Computed values

Q: What does r2SCAN0 give for FeCr<sub>2</sub>O<sub>4</sub> (Fd-3m, cubic)?
A: The volume is 10.4 Å³ per atom.
Experiment gives it a volume of 10.50 Å³/atom (diffraction).

Q: What does HISS give for YCuMnGe<sub>2</sub> (I-4m2, tetragonal) (+1.5% axial strain in the [110] direction)?
A: The volume is 18.1 Å³ per atom.

Task: estimate the DFT-r2SCAN result for MgAgGa<sub>2</sub> (I4/mmm, tetragonal).
Answer: volume 17.6 Å³ per atom

Q: What does DFT-r2SCAN give for W3Co2Al (P2/c)?
A: The volume is 13.6 Å³ per atom.

Task: estimate the DFT-PBEsol result for Ba4PBiS (I4mm) (at 1 GPa).
Answer: volume 38.8 Å³ per atom

Q: What does r2SCAN+rVV10 give for BaLaSe<sub>2</sub>F (P4/nmm, tetragonal)?
A: The volume is 28.1 Å³ per atom.

Q: What does DFT-HSE06 give for Ge<sub>3</sub>Sn<sub>3</sub>Si<sub>2</sub> (Cm, monoclinic)?
A: The volume is 26.2 Å³ per atom.

Q: What does DFT-PBEsol give for Mo<sub>6</sub>SnSi (P4/mmm, tetragonal)?
A: The volume is 15.4 Å³ per atom.